C17H16N2 (P-1, triclinic) was studied in r2SCAN+rVV10, where its bulk/shear modulus ratio equals 2.30, its longitudinal sound velocity equals 3.78 km/s, its sound velocity vT (shear mode) equals 1.98 km/s, its average sound velocity equals 2.22 km/s, its Debye temperature (ΘD) equals 316 K and its glass limit of κ_lat equals 0.99 W/(m·K).

Ga4Mg7Ca3 (C2/m, monoclinic) was studied in r2SCAN meta-GGA (remark: metallic, and in good metals electrons carry most of the heat), where its bulk/shear modulus ratio equals 1.57, its longitudinal sound velocity equals 5.22 km/s, its sound velocity vT (shear mode) equals 3.06 km/s, its average sound velocity equals 3.39 km/s, its Debye temperature (ΘD) equals 354 K and its glass limit of κ_lat equals 0.77 W/(m·K).

Within r2SCAN meta-GGA, Sn4Pt2Ni (R-3m, rhombohedral) (remark: metallic, and in good metals electrons carry most of the heat) is found to have a bulk/shear modulus ratio of 2.73, a longitudinal sound velocity of 4.06 km/s, a sound velocity vT (shear mode) of 2.01 km/s, an average sound velocity of 2.26 km/s, a Debye temperature (ΘD) of 246 K and a glass limit of κ_lat of 0.60 W/(m·K).

Within r2SCAN+rVV10, BiTaS4 (C2/m) (remark: metallic, and in good metals electrons carry most of the heat) is found to have a bulk/shear modulus ratio of 1.44, a longitudinal sound velocity of 3.36 km/s, a sound velocity vT (shear mode) of 2.02 km/s, an average sound velocity of 2.23 km/s, a Debye temperature (ΘD) of 232 K and a glass limit of κ_lat of 0.50 W/(m·K).

Within r2SCAN meta-GGA, usovite (Al2MgCaBa2F14) is found to have a bulk/shear modulus ratio of 2.08, a longitudinal sound velocity of 5.29 km/s, a sound velocity vT (shear mode) of 2.87 km/s, an average sound velocity of 3.20 km/s, a Debye temperature (ΘD) of 406 K and a glass limit of κ_lat of 1.1 W/(m·K).

GaAu3Zr2 (Fmmm, orthorhombic) was studied in r2SCAN meta-GGA (remark: metallic, and in good metals electrons carry most of the heat), where its bulk/shear modulus ratio equals 2.67, its longitudinal sound velocity equals 4.11 km/s, its sound velocity vT (shear mode) equals 2.05 km/s, its average sound velocity equals 2.30 km/s, its Debye temperature (ΘD) equals 261 K and its glass limit of κ_lat equals 0.66 W/(m·K).

Within r2SCAN meta-GGA, PdGeS (Pca21, orthorhombic) is found to have a bulk/shear modulus ratio of 1.87, a longitudinal sound velocity of 5.47 km/s, a sound velocity vT (shear mode) of 3.06 km/s, an average sound velocity of 3.41 km/s, a Debye temperature (ΘD) of 392 K and a glass limit of κ_lat of 0.97 W/(m·K).

Within r2SCAN+rVV10, CdZn2Se3 (Cc) is found to have a bulk/shear modulus ratio of 2.68, a longitudinal sound velocity of 4.14 km/s, a sound velocity vT (shear mode) of 2.07 km/s, an average sound velocity of 2.32 km/s, a Debye temperature (ΘD) of 238 K and a glass limit of κ_lat of 0.55 W/(m·K).

Within r2SCAN meta-GGA, MgZn2Al3 (Immm) (remark: metallic, and in good metals electrons carry most of the heat) is found to have a bulk/shear modulus ratio of 2.42, a longitudinal sound velocity of 5.44 km/s, a sound velocity vT (shear mode) of 2.81 km/s, an average sound velocity of 3.15 km/s, a Debye temperature (ΘD) of 363 K and a glass limit of κ_lat of 0.93 W/(m·K).

Y4Sb2TeSe (P2/m) was studied in r2SCAN+rVV10 (remark: metallic, and in good metals electrons carry most of the heat), where its bulk/shear modulus ratio equals 1.68, its longitudinal sound velocity equals 4.57 km/s, its sound velocity vT (shear mode) equals 2.63 km/s, its average sound velocity equals 2.92 km/s, its Debye temperature (ΘD) equals 287 K and its glass limit of κ_lat equals 0.59 W/(m·K).

CuGdBaTe3 (Cmcm, orthorhombic) was studied in r2SCAN+rVV10, where its bulk/shear modulus ratio equals 2.05, its longitudinal sound velocity equals 3.22 km/s, its sound velocity vT (shear mode) equals 1.75 km/s, its average sound velocity equals 1.95 km/s, its Debye temperature (ΘD) equals 185 K and its glass limit of κ_lat equals 0.38 W/(m·K). In the lab, CuGdBaTe3 (Cmcm) shows a Debye temperature of 183 K (calorimetric, T³ term of the low-temperature heat capacity).

Mg4YSr3 (P4/mmm, tetragonal) was studied in r2SCAN meta-GGA (remark: metallic, and in good metals electrons carry most of the heat), where its bulk/shear modulus ratio equals 1.63, its longitudinal sound velocity equals 4.06 km/s, its sound velocity vT (shear mode) equals 2.36 km/s, its average sound velocity equals 2.61 km/s, its Debye temperature (ΘD) equals 239 K and its glass limit of κ_lat equals 0.46 W/(m·K).

Cu10Sb3 (P63/m, hexagonal) was studied in r2SCAN meta-GGA (remark: metallic, and in good metals electrons carry most of the heat), where its bulk/shear modulus ratio equals 3.18, its longitudinal sound velocity equals 4.26 km/s, its sound velocity vT (shear mode) equals 2.00 km/s, its average sound velocity equals 2.25 km/s, its Debye temperature (ΘD) equals 277 K and its glass limit of κ_lat equals 0.78 W/(m·K).

C14H12CuN4O4 (C2/c, monoclinic) was studied in r2SCAN+rVV10, where its bulk/shear modulus ratio equals 2.14, its longitudinal sound velocity equals 4.41 km/s, its sound velocity vT (shear mode) equals 2.36 km/s, its average sound velocity equals 2.64 km/s, its Debye temperature (ΘD) equals 368 K and its glass limit of κ_lat equals 1.1 W/(m·K).

Within r2SCAN meta-GGA, V2Ni9Cu (P4/mmm) (remark: metallic, and in good metals electrons carry most of the heat) is found to have a bulk/shear modulus ratio of 2.25, a longitudinal sound velocity of 6.39 km/s, a sound velocity vT (shear mode) of 3.37 km/s, an average sound velocity of 3.77 km/s, a Debye temperature (ΘD) of 508 K and a glass limit of κ_lat of 1.5 W/(m·K).

Within r2SCAN+rVV10, BiAu (P63/mmc, hexagonal) (remark: metallic, and in good metals electrons carry most of the heat) is found to have a bulk/shear modulus ratio of 4.96, a longitudinal sound velocity of 2.94 km/s, a sound velocity vT (shear mode) of 1.17 km/s, an average sound velocity of 1.33 km/s, a Debye temperature (ΘD) of 135 K and a glass limit of κ_lat of 0.34 W/(m·K).